Crystal  Symmetry  Case  experiment  Method  Remark  Result
Pd₁₄PtBi  Amm2, #38  -  -  r²SCAN  -  magnitude of ms(Pt) with SOC 0.11 Bohr magnetons; total spin magnetization with SOC 2.28 μB per formula unit
MgMnO₃ ilmenite  -  -  -  r2SCAN+U  -  atomic volume 9.7 A^3/atom
Ba₃PbTe₄  Pmmm, #47  -  -  r2SCAN shifted to the HSE06 gap + spin-orbit coupling  -  computed absorption onset relative to the band gap 0.19 eV; direct-transition absorption onset at α = 10 × 10⁴ cm⁻¹ 1.90 eV
La₂AuZn₄Si₃  P4̄m2, #115  -  -  r²SCAN  -  ⟨q_Bader⟩(La) 1.52 e; ⟨q_Bader⟩(Au) -1.05 e; ⟨q_Bader⟩(Zn) 0.04 e; ⟨q_Bader⟩(Si) -0.71 e
Ca₄MgZnGa₂  R3̄m, #166  -  -  r²SCAN  -  atomic volume 25.5 A^3/atom
CsCl-type RuSi  Pm3̄m, #221  Cu in dilute solid solution  -  r²SCAN  -  copper heat of solution -0.63 eV; enthalpy of dissolution per Cu atom at saturation -0.63 eV; ΔV_rel(Cu) -0.9 Å^3; heat of solution at saturation minus that from the element 0.00 eV
NiTe₄O₁₂  P1, #1  -  -  r2SCAN+U  -  shortest Te–O bond length 1.86 Å; shortest Ni–O bond length 2.02 Å
Li₂TlCuCl₄  Cmcm, #63  -  -  r²SCAN  -  ΔE_hull 45 meV/atom; E_coh per atom 3.23 eV/atom; density 4.11 g cm⁻³; E_form (SOC) -1.423 eV/atom
MgZnSe₂  R3m, #160  biaxial ε∥ = +0.8%, (101̄0) plane  -  r²SCAN  -  atomic volume 24.7 A^3/atom
Ag2Au4Zn9  P-3m1  -  -  r²SCAN  -  atomic volume 15.7 A^3/atom
TiIrPdGa  I4̄m2, #119  -  -  r²SCAN  -  C11 275 GPa; C12 192 GPa; C13 167 GPa; C33 325 GPa; C44 89.4 GPa; C66 156 GPa
La5Au3  P63/mcm  -  -  r²SCAN  -  Re εr at 633 nm wavelength -14; imaginary part of the dielectric function at 633 nm 17
NiBi3  Pnma  -  -  r2SCAN+rVV10  -  percent expansion of the a axis for 1% volume expansion 0.38; percent change in lattice parameter b per 1% change in volume 0.02; per cent change in c-axis length for a unit-cell volume change of 1 per cent 0.60
doubly ordered perovskite NaHoNiWO₆  -  -  -  r2SCAN+U  -  size of the spin moment μS per nickel atom with spin-orbit interaction, neglecting 4f moments 1.71 Bohr magnetons
GdWO₄Br  P1̄, #2  -  -  r²SCAN  -  ⟨q_Bader⟩(Gd) 2.24 e; ⟨q_Bader⟩(W) 3.00 e; ⟨q_Bader⟩(O) -1.13 e; ⟨q_Bader⟩(Br) -0.70 e
NaAsSe2  R3m  -  NaAsSe2 (Pc): volume 25.47 Å³/atom (100 K, diffraction)  LAK  -  atomic volume 24.1 A^3/atom
Fe₂GeO₅  C2/c, #15  -  -  r²SCAN  -  energy of the lowest non-altermagnetic order relative to the lowest altermagnetic order -22.0 meV per magnetic atom
Ti2MnPtC  P4/mmm  -  -  r²SCAN  -  electric field gradient Vzz at Ti -10.2 ×10²¹ V/m²; Ti quadrupolar asymmetry parameter ηQ 0.24; absolute value of eQV_zz/h at the titanium nucleus 61.0 MHz; highest Ti NQR frequency 13.0 MHz; electric field gradient Vzz at Mn -9.13 ×10²¹ V/m²; Mn quadrupolar asymmetry parameter ηQ 0.00
BaHf₄(PO₄)₆  R3̄, #148  temp. 300 K  -  r²SCAN  -  intragrain lattice thermal conductivity along c for a grain size of 100 nm 1.0 W m-1 K-1
Nb₈Mn₅Fe₃  Pm3̄m, #221  -  -  SevenNet-l3i5 (machine-learned potential)  -  formation energy per atom -0.11 eV/atom
MnCoNi2  Pmmm  -0.75% biaxial strain in the (001) plane  -  LDA  -  magnetic moment per atom 0.00 μ_B/atom
Hf₃ZrGe₄Sb₄  I4mm, #107  under an applied pressure of 3 GPa  -  r²SCAN  without LO-TO splitting  highest Γ-point phonon frequency 227 cm^-1
BaSrPdF₆  Aea2, #41  -  -  r²SCAN  -  maximum polar-mode LO frequency ωLO 566 cm^-1
C₁₈H₂₀Cl₆N₂O₂Pt  P1̄, #2  -  -  r2SCAN+rVV10  -  effective mass of electrons along the crystallographic b axis 0.64 m_0; conduction-band effective mass at 12° from the a axis 6.2 m_0